Simulation summary

PBEsol run on A15 V₃Ir, +2.25% [001]/[110] shear strain finished: density of states within about 0.2 eV of the Fermi level = 0.663 states/eV per atom, energy relative to the unstrained cell = 2.293 meV/atom, shear stress = 2.469 GPa
rev-vdW-DF2 run on TaCo₂ (Fd3̄m), at the lattice parameters of PuCo₂ finished: density of states within about 0.2 eV of the Fermi level = 1.567 states/eV per atom, spin polarisation near the Fermi level = -25.54 %, largest spin moment on one atom = 0.425 μB
PBEsol run on Ta₆W₅Mo (Immm), (010) facet, film 6.8 angstroms in thickness finished: density of states within about 0.2 eV of the Fermi level = 0.904 states/eV per atom
r2SCAN run on Sc₂FePt (P4/mmm) finished: density of states within about 0.2 eV of the Fermi level = 0.206 states/eV per atom
AM05 run on Ti₂YS (R3m) finished: density of states within about 0.2 eV of the Fermi level = 1.262 states/eV per atom, mean Fermi velocity = 1.674 10⁵ m/s
r2SCAN-L run on Al3PAs2 (Immm) finished: density of states within about 0.2 eV of the Fermi level = 0.363 states/eV per atom
PBEsol run on Ba4Rh2AuZn (P-6m2) finished: density of states within about 0.2 eV of the Fermi level = 0.841 states/eV per atom
rev-vdW-DF2 run on Pd₃SeS₅ (R3), biaxial ε_∥ = -1%, (0001) plane finished: density of states within about 0.2 eV of the Fermi level = 0.350 states/eV per atom, energy relative to the unstrained cell = 1.949 meV/atom, mean in-plane stress, positive in tension = -1.752 GPa
r2SCAN+rVV10 run on L12-ordered CoPt₃ (remark: doubtful: the run may have ended in a false, metastable or unconverged electronic or spin state) finished: density of states within about 0.2 eV of the Fermi level = 1.365 states/eV per atom, mean Fermi velocity = 3.034 10⁵ m/s, spin polarisation near the Fermi level = -57.06 %, largest spin moment on one atom = 2.229 μB [measured: ordered moment = 1.64 μB (for Co, polarized neutron diffraction)]
optB88-vdW run on VNb₅N₃ (Cm) finished: density of states within about 0.2 eV of the Fermi level = 0.453 states/eV per atom
HSE06 run on Ti₂Nb₂N₃ (C2/m) finished: density of states within about 0.2 eV of the Fermi level = 0.365 states/eV per atom
mTASK run on RuAg₃Co₂ (P3m1), at the lattice parameters of RuNi₃Co₂ finished: density of states within about 0.2 eV of the Fermi level = 0.558 states/eV per atom, spin polarisation near the Fermi level = -30.44 %, largest spin moment on one atom = 1.894 μB
OFR2 run on VMn₂Ge (P4/mmm) finished: density of states within about 0.2 eV of the Fermi level = 0.509 states/eV per atom, mean Fermi velocity = 2.610 10⁵ m/s, spin polarisation near the Fermi level = -91.93 %, largest spin moment on one atom = 0.769 μB
TM run on LaNiPtSn₂ (P4/nmm) finished: density of states within about 0.2 eV of the Fermi level = 0.569 states/eV per atom
PBEsol run on Zr₄TiZn (Cmmm), (010) facet, film 12.9 angstroms in thickness finished: density of states within about 0.2 eV of the Fermi level = 1.562 states/eV per atom
LDA run on MnTaSe₃ (P2₁/m), at p = 4 GPa finished: density of states within about 0.2 eV of the Fermi level = 0.502 states/eV per atom, largest spin moment on one atom = 2.955 μB
r2SCAN+SOC run on TaPt₂ (Immm) finished: density of states within about 0.2 eV of the Fermi level = 0.509 states/eV per atom, mean Fermi velocity = 6.018 10⁵ m/s
r2SCAN run on PdNiSn₄ (R3̄m) finished: density of states within about 0.2 eV of the Fermi level = 0.372 states/eV per atom
HSE06 run on C15 TiCo₂ (Fd3̄m), biaxial ε_∥ = +1%, (110) plane finished: density of states within about 0.2 eV of the Fermi level = 0.908 states/eV per atom, energy relative to the unstrained cell = 0.259 meV/atom, mean in-plane stress, positive in tension = 2.333 GPa
PBEsol run on Ti₄MoCu₃ (P4/mmm) finished: density of states within about 0.2 eV of the Fermi level = 1.021 states/eV per atom, spin polarisation near the Fermi level = -1.99 %, largest spin moment on one atom = 0.557 μB
PBEsol+SOC run on MnNiCu₂ (I4/mmm) finished: density of states within about 0.2 eV of the Fermi level = 0.455 states/eV per atom, largest spin moment on one atom = 3.473 μB, largest orbital moment on one atom, in size = 0.025 μB
optB88-vdW run on Zr₂Mn₃Ga (R3̄m), at p = 5 GPa finished: density of states within about 0.2 eV of the Fermi level = 1.072 states/eV per atom
r2SCAN run on Ti₄WGa₃ (P4/mmm) finished: density of states within about 0.2 eV of the Fermi level = 0.573 states/eV per atom
MS-B86bl run on BaLaFe₂O₅ (P4/mmm), spin polarization neglected finished: density of states within about 0.2 eV of the Fermi level = 1.164 states/eV per atom